With r²SCAN+rVV10, we obtain for VCu<sub>2</sub>RbS<sub>4</sub> (space group Ama2, orthorhombic) a volume per atom of 22.1 Å3/atom. As measured, it has a volume of 22.71 Å³/atom (293 K, diffraction).
With GGA-PBEsol, we obtain for KW2O6 (space group P4/mmm) a full-QHA α<sub>V</sub>/3 at room temperature (PBEsol) of 4.0 10⁻⁶/K, a PBEsol percentage of the other modes' thermal expansion cancelled at room temperature by phonons that stiffen on expansion of 9 % and a thermal pressure coefficient (∂P/∂T)_V over 300–1000 K (PBEsol) of 3.50 MPa/K.
With GGA-PBEsol, we obtain for O3-NaRhO2 (space group R-3m) (+2% biaxial strain in the (0001) plane) a B<sub>0</sub> of 116 GPa.
With r²SCAN, we obtain for Sc2In6SnC (space group R-3m) a volume per atom of 23.0 Å3/atom.
With r²SCAN, we obtain for Nd2CuO4 (space group Cmce) a largest altermagnetic splitting between spin-up and spin-down bands of 0.06 eV, a mean altermagnetic band splitting of 0.007 eV and a stabilization energy of the best altermagnetic state over the best non-altermagnetic state of 0.0 meV per magnetic atom.
With r²SCAN, we obtain for m-NbLaO<sub>4</sub> a highest Γ-point phonon frequency without LO–TO splitting of 803 1/cm, a phonon frequency ω of the strongest Raman-active mode with 700 < ω < 1400 cm⁻¹ of 803 1/cm, a dS/dΩ of the strongest Raman line within 700–1400 cm⁻¹ of 320.0 10⁻⁹ per cm and steradian, a Raman efficiency summed over all non-longitudinal modes between 700 and 1400 cm⁻¹ of 320.0 10⁻⁹ per cm and steradian and a Raman area ratio A<sub>peak</sub>/A<sub>total</sub> (strongest peak within 700–1400 cm⁻¹ over full spectrum) of 23 %. As measured, it has a highest zone-centre phonon of 803 cm⁻¹ (at room temperature, by Raman spectroscopy, on a polycrystal).
With spin-polarised G0W0@r²SCAN (with PBE+U's spin-orbit coupling added), we obtain for VSbO<sub>4</sub> (space group I4<sub>1</sub>md, tetragonal) (start: r²SCAN) a CBM spin splitting (G0W0+SOC, r²SCAN starting point) of 0.33 eV and an energy of the lowest unoccupied d level above the conduction band minimum (G0W0 on r2SCAN, with SOC) of 0.56 eV.
With PET-OMAD-S (machine-learned potential), we obtain for PdTe2 (space group P-3m1) a volume per atom of 23.8 Å3/atom. As measured, it has a volume of 23.90 Å³/atom (113 K, diffraction).
Calculations on Lu<sub>2</sub>C<sub>2</sub>Te (space group C2/m, monoclinic) with r²SCAN+rVV10 yield a volume per atom of 18.2 Å3/atom.
Calculations on zinc-blende GaN with r²SCAN yield a volumetric lattice heat capacity C<sub>V</sub>/V at 298 K from r2SCAN harmonic phonons of 2.54 MJ/(m³·K).
With r²SCAN, we obtain for cubic SnNbCo<sub>2</sub> a mass density of 9.36 g/cm^3, an E<sub>compound</sub> − E<sub>competing</sub> phases of 95 meV/atom, a cohesive energy (E<sub>coh</sub>) of 4.92 eV/atom and a D(E<sub>F</sub>) of 0.35 per eV per atom. In the lab, SnNbCo2 (Fm-3m) shows a density of 9.43 g/cm³ (AlCu2Mn type, X-ray density).
With r²SCAN, we obtain for RhB (space group P63/mmc) a magnetization M of 0.00 μB/atom.